According to r²SCAN, HfIr2Sn2Sb in P3m1 has a net magnetic moment of 0.00 μB per atom.

At the GGA-PBE level, Mo5Si2P in Fmmm shows a density of 8.26 g/cm³, a cohesive energy of 5.91 eV/atom and a states at Fermi level of 0.86 per eV per atom.

At the r2SCAN with spin-orbit coupling level, Bi2ZnTiO6 in P4mm shows an overall share of the conduction edge's spins on one axis in r2SCAN of 50 % and a valley splitting of the valence edge in r2SCAN of 0.000 meV.

At the r2SCAN+rVV10 level, Heusler TiFe2Sn (remark: doubtful: it includes the strain energy of another functional's geometry) shows a formation energy of -0.13 eV per atom.

According to an independent-particle absorption spectrum (r2SCAN+U, shifted to HSE06's gap), AgMnF3 in Cmcm, orthorhombic (gap: HSE06, wavelength: 589, thickness: 500) has a Abbe number of 31.8.

In the lab, Tl3AsSe3 (R3m) shows a volume of 28.50 Å³/atom (diffraction). At the PET-OMat-S (machine-learned potential) level, Tl3AsSe3 in R3m shows a volume of 31.4 Å³ per atom.

At the HSE level, PuAsSe in P4/nmm, tetragonal shows a formation energy of -1.58 eV per atom.

Experimentally, ZrSiO4 (I41/amd) has a volume of 10.90 Å³/atom (diffraction). At the rigid-ion Morse (force field) level, ZrSiO4 in I41/amd shows a volume of 10.9 Å³ per atom.